{"formula": "Be2PN3", "sg": "Cmc21, No. 36", "xc": "PBEsol", "direction-averaged optical dielectric constant": 4.673, "directionally averaged linear coefficient of thermal expansion (CTE) at 300 K [ppm/°C]": 3.702, "Grüneisen parameter at 300 K": 0.950, "Cp at 300 K [J/(mol K)]": 74.64, "standard entropy at 298.15 K [J/(mol K)]": 39.990, "orientationally averaged refractive index in the long-wavelength limit": 2.162, "measured": "linear thermal expansion coefficient = 6.5 10⁻⁶/K (323 to 1173 K, high-temperature powder X-ray diffraction under Ar)"}
{"formula": "1T-MoSe2", "xc": "PBEsol+DMFT", "Sommerfeld coefficient [mJ/(mol K²)]": 2.634}
{"formula": "Ti3Mo2Ge3", "sg": "P63/mcm", "xc": "r2SCAN, harmonic", "upper bound over lower bound of the lowest forbidden phonon frequency range (DFT-r2SCAN, 1 if there is none)": 1.07, "r2SCAN zero-point vibrational energy [meV/atom]": 37.2, "r2SCAN phonon entropy Sph(298 K) [J/(mol K)]": 230.4}
{"formula": "mercury cadmium zinc sulfide Hg2CdZnS4", "sg": "I-42m, No. 121", "xc": "r2SCAN", "isochoric heat capacity CV at T = 50 K [J/(mol K)]": 74.4, "isochoric heat capacity CV at T = 100 K [J/(mol K)]": 123.2, "isochoric heat capacity CV at T = 200 K [J/(mol K)]": 171.2, "isochoric heat capacity CV at T = 298 K [J/(mol K)]": 185.6, "isochoric heat capacity CV at T = 600 K [J/(mol K)]": 196.0, "isochoric heat capacity CV at T = 1000 K [J/(mol K)]": 198.4}
{"formula": "intermetallic Ba5Zn", "sg": "C2/m, No. 12", "xc": "r2SCAN", "hull distance [meV/atom]": 24, "cohesion energy [eV/atom]": 2.00, "DOS at EF [per eV per atom]": 1.00, "bare electronic specific heat coefficient γ [mJ/(mol K²)]": 14.16, "mass per unit volume [g/cm^3]": 3.81}
{"formula": "intermetallic Mg3Pt2Cu", "sg": "Cmmm, No. 65", "xc": "r2SCAN", "hull distance [meV/atom]": 57, "cohesion energy [eV/atom]": 4.02, "DOS at EF [per eV per atom]": 0.31, "bare electronic specific heat coefficient γ [mJ/(mol K²)]": 4.32, "mass per unit volume [g/cm^3]": 9.45, "formation enthalpy with spin-orbit coupling [eV/atom]": -0.597}
{"formula": "Rb3ZnF6", "sg": "I4/m", "xc": "r2SCAN", "hull distance [meV/atom]": 12, "cohesion energy [eV/atom]": 3.50, "DOS at EF [per eV per atom]": 0.54, "bare electronic specific heat coefficient γ [mJ/(mol K²)]": 12.7, "mass per unit volume [g/cm^3]": 4.01}
{"formula": "intermetallic Fe4CoAl", "sg": "P4/mmm, No. 123", "xc": "r2SCAN", "hull distance [meV/atom]": 74, "cohesion energy [eV/atom]": 4.63, "DOS at EF [per eV per atom]": 0.59, "bare electronic specific heat coefficient γ [mJ/(mol K²)]": 8.28, "mass per unit volume [g/cm^3]": 7.21}
{"formula": "ordered Ba1.5Ca0.5Pt", "sg": "C2/m, No. 12", "xc": "r2SCAN+rVV10", "hull distance [meV/atom]": 49, "cohesion energy [eV/atom]": 4.17, "DOS at EF [per eV per atom]": 0.43, "bare electronic specific heat coefficient γ [mJ/(mol K²)]": 3.03, "mass per unit volume [g/cm^3]": 5.70, "formation enthalpy with spin-orbit coupling [eV/atom]": -0.596}
{"formula": "lanthanum copper silicide LaCu9Si4", "sg": "I4/mcm, No. 140", "xc": "r2SCAN", "hull distance [meV/atom]": 0.0, "cohesion energy [eV/atom]": 4.42, "DOS at EF [per eV per atom]": 0.20, "bare electronic specific heat coefficient γ [mJ/(mol K²)]": 6.7, "mass per unit volume [g/cm^3]": 7.29}
{"formula": "vanadium tungsten germanide V6W5Ge", "sg": "Immm, No. 71", "xc": "r2SCAN", "hull distance [meV/atom]": 72, "cohesion energy [eV/atom]": 6.10, "DOS at EF [per eV per atom]": 0.64, "bare electronic specific heat coefficient γ [mJ/(mol K²)]": 18.1, "mass per unit volume [g/cm^3]": 12.52, "formation enthalpy with spin-orbit coupling [eV/atom]": -0.110}
{"formula": "sodium indium oxide NaInO2", "sg": "R-3m, No. 166", "xc": "r2SCAN", "isochoric heat capacity CV at T = 50 K [J/(mol K)]": 11.2, "isochoric heat capacity CV at T = 100 K [J/(mol K)]": 35.6, "isochoric heat capacity CV at T = 200 K [J/(mol K)]": 68.8, "isochoric heat capacity CV at T = 298 K [J/(mol K)]": 82.8, "isochoric heat capacity CV at T = 600 K [J/(mol K)]": 95.2, "isochoric heat capacity CV at T = 1000 K [J/(mol K)]": 98.0}
{"formula": "Sn3GeS4", "sg": "Pm", "xc": "r2SCAN+rVV10", "50 K vibrational entropy [J/(mol K)]": 46.4, "100 K vibrational entropy [J/(mol K)]": 116.8, "200 K vibrational entropy [J/(mol K)]": 224.8, "298 K vibrational entropy [J/(mol K)]": 298.4, "600 K vibrational entropy [J/(mol K)]": 433.6, "1000 K vibrational entropy [J/(mol K)]": 534.4}
{"formula": "yttrium iridium silicide Y2Ir3Si5", "sg": "Ibam, No. 72", "xc": "r2SCAN", "hull distance [meV/atom]": 0.0, "cohesion energy [eV/atom]": 6.34, "DOS at EF [per eV per atom]": 0.33, "bare electronic specific heat coefficient γ [mJ/(mol K²)]": 7.8, "mass per unit volume [g/cm^3]": 9.00, "formation enthalpy with spin-orbit coupling [eV/atom]": -1.040}
{"formula": "strontium lanthanum selenide SrLa4Se5", "sg": "I4/mmm, No. 139", "xc": "r2SCAN+rVV10", "hull distance [meV/atom]": 15, "cohesion energy [eV/atom]": 5.52, "DOS at EF [per eV per atom]": 0.52, "bare electronic specific heat coefficient γ [mJ/(mol K²)]": 12.3, "mass per unit volume [g/cm^3]": 6.07}
{"formula": "Zr3GeTe3", "sg": "I4132", "xc": "r2SCAN+rVV10", "hull distance [meV/atom]": 0.0, "cohesion energy [eV/atom]": 5.27, "DOS at EF [per eV per atom]": 0.39, "bare electronic specific heat coefficient γ [mJ/(mol K²)]": 6.44, "mass per unit volume [g/cm^3]": 6.74, "formation enthalpy with spin-orbit coupling [eV/atom]": -1.048}
{"formula": "iridium tin boride Ir6Sn2B", "sg": "Fm-3m, No. 225", "xc": "r2SCAN", "hull distance [meV/atom]": 56, "cohesion energy [eV/atom]": 6.30, "DOS at EF [per eV per atom]": 0.30, "bare electronic specific heat coefficient γ [mJ/(mol K²)]": 6.30, "mass per unit volume [g/cm^3]": 17.67, "formation enthalpy with spin-orbit coupling [eV/atom]": -0.097}
{"formula": "ScAsSe3", "sg": "P21/m, No. 11", "xc": "PET-OMAD-S (machine-learned potential)", "min. optical phonon freq. at Γ (imag. as negative) [1/cm]": 50.64, "directionally averaged linear coefficient of thermal expansion (CTE) at 300 K [ppm/°C]": 12.32, "Grüneisen parameter at 300 K": 0.796, "Cp at 300 K [J/(mol K)]": 120.50, "standard entropy at 298.15 K [J/(mol K)]": 192.90}
{"formula": "titanium molybdenum boride Ti2MoB2", "sg": "P4/mbm, No. 127", "xc": "r2SCAN", "hull distance [meV/atom]": 21, "cohesion energy [eV/atom]": 6.19, "DOS at EF [per eV per atom]": 0.47, "bare electronic specific heat coefficient γ [mJ/(mol K²)]": 5.60, "mass per unit volume [g/cm^3]": 6.19}
{"formula": "praseodymium iron silicide PrFeSi2", "sg": "Cmcm, No. 63", "xc": "r2SCAN", "hull distance [meV/atom]": 0.0, "DOS at EF [per eV per atom]": 0.38, "bare electronic specific heat coefficient γ [mJ/(mol K²)]": 3.60, "mass per unit volume [g/cm^3]": 5.81, "net magnetisation without the 4f contribution [μB per formula unit]": 0.00}
{"formula": "ordered Hf0.2Ti0.8Mn", "sg": "P4/mmm, No. 123", "xc": "r2SCAN", "hull distance [meV/atom]": 34, "cohesion energy [eV/atom]": 4.22, "DOS at EF [per eV per atom]": 0.95, "bare electronic specific heat coefficient γ [mJ/(mol K²)]": 4.46, "mass per unit volume [g/cm^3]": 7.13, "formation enthalpy with spin-orbit coupling [eV/atom]": -0.100}
{"formula": "intermetallic Sc2Rh3In2", "sg": "R-3m, No. 166", "xc": "PBEsol+DMFT", "Sommerfeld coefficient [mJ/(mol K²)]": 7.812}
{"formula": "ordered Cr4In0.5Ga0.5", "sg": "P4/m, No. 83", "case": "applied [110]–[001] shear of +4.5%", "xc": "PBEsol+DMFT", "Sommerfeld coefficient [mJ/(mol K²)]": 13.470}
{"formula": "Ca3Ni3Ge", "sg": "Cmcm", "xc": "r2SCAN", "hull distance [meV/atom]": 93, "cohesion energy [eV/atom]": 3.72, "DOS at EF [per eV per atom]": 0.73, "bare electronic specific heat coefficient γ [mJ/(mol K²)]": 12.04, "mass per unit volume [g/cm^3]": 4.46}